{"formula": "ZnRh2O4 (spinel, Fd-3m, 56 atoms per cell)", "source": "experimental", "volume of the unit cell": "622.8 Å³, or 11.12 Å³ per atom"}
{"formula": "SmMgIn (P-62m, 9 atoms per cell, diffraction)", "source": "experimental", "volume of the unit cell": "236.1 Å³, or 26.23 Å³ per atom"}
{"formula": "CrB (MoB type (low-temperature modification), I41/amd, 16 atoms per cell)", "source": "experimental", "volume of the unit cell": "135.9 Å³, or 8.49 Å³ per atom"}
{"formula": "Hf (α, A3, P63/mmc, 2 atoms per cell)", "source": "experimental", "volume of the unit cell": "44.83 Å³, or 22.41 Å³ per atom"}
{"formula": "Au3Tb3Sb4 (Au3Y3Sb4 type, I-43d, 40 atoms per cell)", "source": "experimental", "volume of the unit cell": "951 Å³, or 23.78 Å³ per atom"}
{"formula": "VBr3 (rhombohedral BiI3 type, R-3, hexagonal axes, Z = 6, single crystal, 300 K, hexagonal setting, single-crystal neutron diffraction)", "source": "experimental", "volume of the unit cell": "650.5 Å³, or 27.10 Å³ per atom"}
{"formula": "K3BaCu7S6 (C2/m, Z = 2, 100 K, diffraction)", "source": "experimental", "volume of the unit cell": "725.5 Å³, or 21.34 Å³ per atom"}
{"formula": "DyB2Ru3 (P6/mmm, Z = 1, diffraction)", "source": "experimental", "volume of the unit cell": "78.45 Å³, or 13.08 Å³ per atom"}
{"formula": "Ga3Nd3Ge2S3O10 (hexagonal, P-62c, Z = 2, single crystal)", "source": "experimental", "volume of the unit cell": "637.5 Å³, or 15.18 Å³ per atom"}
{"formula": "K2SeO4 (Pnma, 28 atoms per cell, diffraction)", "source": "experimental", "volume of the unit cell": "481.2 Å³, or 17.19 Å³ per atom"}
{"formula": "LaRhSn (ZrNiAl type, P-62m, 9 atoms per cell, X-ray powder diffraction)", "source": "experimental", "volume of the unit cell": "204.3 Å³, or 22.70 Å³ per atom"}
{"formula": "Gd2Fe17 (R-3m, hexagonal axes, Z = 3, diffraction)", "source": "experimental", "volume of the unit cell": "785 Å³, or 13.77 Å³ per atom"}